First-principles data

strontium orthostannate (Cmce, no. 64), In-for-Sr substitution, 1 of 8 replaced; HSE06; theoretical largest energy gap near the Fermi level 2.049 eV; theoretical energy of the lowest unoccupied state relative to the highest occupied state 0.927 eV; net spin magnetisation per cell 1 Bohr magnetons; largest local spin magnetic moment μ_spin 0.177 Bohr magnetons; vs experiment: undoped Sr2SnO4 (Cmce): optical gap 4.6 eV (roughly, at an unstated temperature, by optical absorption)
Ba2Sn3O8 (C2/m, no. 12); r²SCAN shifted to the HSE06 gap; zero-frequency electronic refractive index 1.84; ion-clamped dielectric constant 3.40; refractive index at 589 nm 1.87; Δn (long-wavelength limit) 0.030; birefringence value (Δn) at λ = 589 nm 0.032; Abbe no. 38